{"compound": "trigonal AlHSiSr", "space_group": "P3m1", "method": "PBEsol+D3(BJ)", "atomic volume [A^3/atom]": 17.6}
{"compound": "monoclinic FOSc", "space_group": "P2₁/c", "system": "gap: HSE06, wavelength: 589, thickness: 500", "method": "an independent-particle absorption spectrum (r2SCAN, shifted to HSE06's gap)", "calculated blueshift of the optical absorption onset from the electronic band gap [eV]": 0.14, "polarization anisotropy of the absorption onset [eV]": 0.51, "optical absorption coefficient α at 589 nm [per μm]": 0.00, "photovoltaic efficiency limit for an absorber thickness of 500 nm [%]": 0.0, "real part of the complex refractive index at 589 nm": 1.84, "589 nm birefringence": 0.114}
{"compound": "hexagonal ordered Ge₁.₅Si₁.₅N₄", "space_group": "P6̄", "system": "carbon at the nitrogen position (C_N) (next to 1 Ge and 2 Si), 1-in-24 replacement", "method": "PBE", "substitutional energy [eV]": 2.85}
{"compound": "rhombohedral Lu₃Sc₂N₅ (lutetium scandium nitride)", "space_group": "R3̄m", "system": "oxygen at the nitrogen position (O_N) (site 1 of 3), 20% O-doped", "method": "AM05", "calculated energy of the lowest unoccupied state relative to the highest occupied state [eV]": 0.000}
{"compound": "tetragonal Pb₄SSe₄Sn", "space_group": "I4mm", "system": "uniaxial strain ε = -0.5% along [100]", "method": "rev-vdW-DF2", "calculated band gap E_g [eV]": 0.00}
{"compound": "hexagonal CsYO₂ (cesium yttrium oxide)", "space_group": "P6₃/mmc", "method": "r2SCAN", "formation enthalpy [eV atom⁻¹]": -2.89}
{"compound": "rhombohedral Sn₄As₃ (tin arsenide)", "space_group": "R3̄m", "method": "r2SCAN+rVV10", "total magnetic moment per atom [Bohr magnetons per atom]": 0.00}
{"compound": "cubic intermetallic YRh₃Al", "space_group": "Pm3̄m", "method": "PBEsol", "remark": "without LO-TO splitting", "highest phonon wavenumber at q = 0 (without LO–TO splitting) [cm^-1]": 526}
{"compound": "orthorhombic W₂Mn₃B₅ (tungsten manganese boride)", "space_group": "Cmcm", "method": "r2SCAN", "crystal density [g/cm^3]": 10.35, "decomposition energy ΔE_d (compound minus competing phases) [meV atom⁻¹]": 30, "atomization energy per atom [eV atom⁻¹]": 6.07, "density of states at the Fermi level [per eV per atom]": 0.35}
{"compound": "Mo3Rh", "space_group": "P-6m2", "method": "PET-OMat-S (machine-learned potential)", "atomic volume [A^3/atom]": 15.4}
{"compound": "monoclinic NaAuTe (sodium gold telluride)", "space_group": "P2₁/m", "measured": "NaAuTe (P63/mmc): volume 25.54 Å³/atom (diffraction)", "method": "r2SCAN", "atomic volume [A^3/atom]": 29.9}
{"compound": "rhombohedral Li₃Ni₄O₇ (lithium nickel oxide)", "space_group": "R3", "method": "r2SCAN", "maximum atomic magnetic moment μ_max [Bohr magnetons]": 1.49, "J_s [T]": 0.10, "E(lowest non-FM order) − E(FM) [meV per magnetic atom]": -50}
{"compound": "Janus PtSSe", "system": "sheet, 1 layer thick", "method": "PBE+D3(BJ)", "cleavage energy E_cl [J/m^2]": 0.65}
{"compound": "hexagonal intermetallic YbCuBi", "space_group": "P6₃/mmc", "method": "r2SCAN", "total magnetic moment per atom [Bohr magnetons per atom]": 0.00}
{"compound": "Cd4P2Se", "space_group": "P42/nmc", "method": "HSE06", "calculated minimum direct band gap [eV]": 0.69}
{"compound": "monoclinic YBe₂Si₂ (yttrium beryllium silicide)", "space_group": "C2/m", "system": "without spin polarization", "method": "r2SCAN", "formation enthalpy [eV atom⁻¹]": -0.34}
{"compound": "tetragonal ErOs₂Si₂ (erbium osmium silicide)", "space_group": "I4/mmm", "method": "PBE", "crystal density [g/cm^3]": 12.02, "decomposition energy ΔE_d (compound minus competing phases) [meV atom⁻¹]": -88, "density of states at the Fermi level [per eV per atom]": 0.55}
{"compound": "orthorhombic K₂PtAs₂ (potassium platinum arsenide)", "space_group": "Pbca", "method": "r2SCAN", "calculated minimum direct band gap [eV]": 1.23}
{"compound": "CsBiS2", "space_group": "R-3m", "method": "DD-RSH-CAM with spin-orbit coupling", "calculated minimum direct energy gap less the fundamental gap with the dielectric-dependent range-separated hybrid DD-RSH-CAM [eV]": 0.41}
{"compound": "rocksalt ILi", "system": "uniaxial strain ε = -2% along [001]", "measured": "unstrained ILi (rock salt, Fm-3m): band gap 6.1 eV (mostly low-temperature values)", "method": "PBEsol", "calculated E_g (direct) [eV]": 4.369}
{"compound": "AlB2-type TiU₂", "measured": "density 15.22 g/cm³", "method": "r2SCAN", "crystal density [g/cm^3]": 16.00, "decomposition energy ΔE_d (compound minus competing phases) [meV atom⁻¹]": -99, "atomization energy per atom [eV atom⁻¹]": 5.30, "density of states at the Fermi level [per eV per atom]": 1.39}
{"compound": "rocksalt BaTe", "system": "uniaxial strain ε = +0.75% along [001]", "method": "PBE0@PBE", "calculated band gap E_g [eV]": 2.86}
{"compound": "GaAs (gallium arsenide)", "system": "+0.75% [110]/[001] shear strain", "method": "GFN1-xTB (tight binding)", "total energy per atom referenced to zero strain [meV atom⁻¹]": 0.146, "shear stress τ [GPa]": 0.263}
{"compound": "CuScW2O8", "space_group": "C2/m", "method": "r2SCAN", "crystal density [g/cm^3]": 3.41, "decomposition energy ΔE_d (compound minus competing phases) [meV atom⁻¹]": 64, "atomization energy per atom [eV atom⁻¹]": 6.23}